Computed values

With r²SCAN+rVV10, we obtain for an orthorhombic Cu<sub>3</sub>Sn (100)/TiO<sub>2</sub> (101) [P4<sub>2</sub>/mnm] stack (remark: this method failed a lab check: work of separation) an interfacial work of separation of 0.945 J/m^2. With DFT-r2SCAN, we obtain for Zr<sub>4</sub>PdN<sub>2</sub> (space group Cmcm) a density of electronic states at ε<sub>F</sub> of 0.56 per eV per atom. With r²SCAN+rVV10, we obtain for a cubic ScAl<sub>3</sub> (110)/delafossite PtCoO<sub>2</sub> (01-12) stack an interfacial work of separation of 2.84 J/m^2, a shortest nearest-neighbour distance across the interface of 2.02 Å and a Φ(film) − Φ(substrate) of -1.49 eV. With DFT-r2SCAN, we obtain for Y<sub>3</sub>Mg<sub>3</sub>CuGe<sub>2</sub> (space group P-62m) an yttrium 4d occupation number per atom of 2.3, a band center ε_4d − E<sub>F</sub> of occupied Y states of -2.09 eV, a copper 3d occupation number per atom of 9.8, a band center ε_3d − E<sub>F</sub> of occupied Cu states of -3.33 eV, a germanium 4s occupation number per atom of 1.4 and a band center ε_4s − E<sub>F</sub> of occupied Ge states of -8.81 eV. With r²SCAN+D3(BJ)-ATM, we obtain for LiNbO<sub>2</sub> (space group P6<sub>3</sub>/mmc) a softest optical mode frequency at q = 0 (negative if unstable) of 74.10 1/cm, an average ε<sub>∞</sub> of 8.264 and a mean long-wavelength refractive index of 2.875. Calculations on Li3Sc(BO3)2 (space group P21/c) with DFT-r2SCAN yield a B–O nearest-neighbor distance of 1.37 Å, a Li–O nearest-neighbor distance of 1.89 Å and a Sc–O nearest-neighbor distance of 2.09 Å. Calculations on Tl<sub>2</sub>PbZrSe<sub>4</sub> (space group C2/c) with a model fitted to full electron-phonon transport (PBEsol, on bands fitted to HSE06's) yield an optimal orientation-averaged p-type S²σ from a model fitted to full e-ph matrix elements of 5.1 μW/(cm K²). Calculations on ZnTiN<sub>2</sub> (space group P3m1) with DFT-HSE06 yield a formation enthalpy of -0.92 eV/atom. Calculations on MnIr6Ga5 (space group Immm) with DFT-r2SCAN yield a 11 component of the elastic stiffness tensor in Voigt notation of 377 GPa, a 12 component of the elastic stiffness tensor in Voigt notation of 189 GPa, a 13 component of the elastic stiffness tensor in Voigt notation of 165 GPa, a 22 component of the elastic stiffness tensor in Voigt notation of 346 GPa, a 23 component of the elastic stiffness tensor in Voigt notation of 189 GPa and a 33 component of the elastic stiffness tensor in Voigt notation of 377 GPa. With PET-MAD-S 1.6 (machine-learned potential), we obtain for MgAgSn (space group F-43m) a volume per atom of 22.7 A^3/atom. With r²SCAN+rVV10, we obtain for Rb<sub>2</sub>SnAsH (space group P2<sub>1</sub>/m) a Bader volume averaged over Rb sites of 30.9 Å3, a Bader volume averaged over Sn sites of 36.9 Å3, a Bader volume averaged over As sites of 43.5 Å3 and a Bader volume averaged over H sites of 12.6 Å3. In the lab, RuSb2 (Pnnm) shows a formation enthalpy of -50.39 kJ/mol (powder, high-temperature direct synthesis calorimetry). Calculations on marcasite-type RuSb<sub>2</sub> (space group Pnnm) with DFT-r2SCAN yield a formation enthalpy of -0.29 eV/atom. With r²SCAN+rVV10, we obtain for NbOIBr (space group C2) a formation enthalpy of -1.63 eV/atom. With r²SCAN+rVV10, we obtain for CsK<sub>2</sub>TlBr<sub>4</sub> (space group P2/m) an electron density-of-states effective mass of 0.69 m0, a conduction band effective density of states N<sub>c</sub> at room temperature of 1.4e+19 cm^-3, an energy of the next conduction band above the lowest one of 0.84 eV, a hole mass of 2.9 m0, a m*<sub>DOS</sub>,h of 3.9 m0 and a N<sub>V</sub> (300 K) of 2e+20 cm^-3. Calculations on La6PtS5 (space group C2/m) with r²SCAN+rVV10 yield a 11 component of the elastic stiffness tensor in Voigt notation of 130 GPa, a 12 component of the elastic stiffness tensor in Voigt notation of 51.5 GPa, a 13 component of the elastic stiffness tensor in Voigt notation of 63.9 GPa, a 22 component of the elastic stiffness tensor in Voigt notation of 132 GPa, a 23 component of the elastic stiffness tensor in Voigt notation of 63.5 GPa and a 33 component of the elastic stiffness tensor in Voigt notation of 119 GPa. With DFT-PBEsol, we obtain for Cd<sub>4</sub>SnTe<sub>5</sub> (space group I4/mmm) a softest optical mode frequency at q = 0 (negative if unstable) of 24.95 1/cm. Calculations on amorphous germanium-selenium (20 at.% Ge and 80 at.% Se) with r²SCAN+rVV10 (remark: a learned potential made the glass) yield a vibrational specific heat (harmonic, T = 100 K) of 0.220 J/g·K, a vibrational specific heat (harmonic, T = 150 K) of 0.263 J/g·K, a vibrational specific heat (harmonic, T = 200 K) of 0.284 J/g·K, a vibrational specific heat (harmonic, T = 250 K) of 0.296 J/g·K, a vibrational specific heat (harmonic, T = 300 K) of 0.303 J/g·K and a vibrational specific heat (harmonic, T = 400 K) of 0.311 J/g·K. With PBEsol+DMFT, we obtain for the neutral copper vacancy in quadruple perovskite CaCu<sub>3</sub>Mn<sub>4</sub>O<sub>12</sub> (space group Im-3) (simulation box of 40 atoms) a maximum long-time d-shell magnetic moment in the paramagnetic phase of 2.875 μ_B and a largest instantaneous d-shell magnetic moment of 3.094 μ_B. Calculations on LaYFe<sub>2</sub>Ge<sub>4</sub> (space group Pm) with DFT-r2SCAN yield a 11 component of the elastic stiffness tensor in Voigt notation of 161 GPa, a 12 component of the elastic stiffness tensor in Voigt notation of 54.6 GPa, a 13 component of the elastic stiffness tensor in Voigt notation of 50.9 GPa, a 22 component of the elastic stiffness tensor in Voigt notation of 138 GPa, a 23 component of the elastic stiffness tensor in Voigt notation of 65.1 GPa and a 33 component of the elastic stiffness tensor in Voigt notation of 156 GPa. Calculations on HfTiMoAu (space group P4mm) with DFT-r2SCAN yield a softest optical mode frequency at q = 0 (negative if unstable) of 93.43 1/cm. Calculations on Ba<sub>2</sub>CuAlF<sub>9</sub> (space group P2<sub>1</sub>) with DFT-r2SCAN yield an energy above the convex hull of 18 meV/atom, a cohesive energy of 5.08 eV/atom and a crystal density of 4.91 g/cm³. Calculations on BeCdSi2As4 (space group I-4) with TASK yield a calculated bandgap energy of 1.94 eV. Calculations on the (100) surface plane of cubic Laves phase YIr<sub>2</sub> (terminated by 2 Ir over Y and, on the other side, terminated by Y over 2 Ir) with DFT-r2SCAN yield a γ<sub>avg</sub> of 2.21 J/m^2 and a mean direction-averaged surface stress (tensile positive) of 2.5 N/m. As measured, TmFeO3 (Pnma) has a density of 8.155 g/cm³ (single crystal, X-ray density, X-ray diffraction). Calculations on TmFeO3 (space group P63cm) with r²SCAN+U (remark: 4f levels left out) yield an energy above the convex hull of 5 meV/atom, a crystal density of 7.50 g/cm³ and a net moment of the non-4f electrons of 0.00 μB per formula unit.